In the lab, ZrN (Fm-3m) shows an electron–phonon coupling constant of 0.627 (by McMillan's formula from the critical temperature). According to linear response in r2SCAN, rock-salt ZrN (Fm-3m) has an EPC constant λ calculated with r2SCAN of 0.84.
At the linear response in r2SCAN level, Sc$_6$O$_5$N (P$\bar{3}$m1, trigonal) shows an EPC constant λ calculated with r2SCAN of 1.07.
At the linear response in r2SCAN level, YCoGa$_3$Ge (I4mm, tetragonal) shows an EPC constant λ calculated with r2SCAN of 0.34.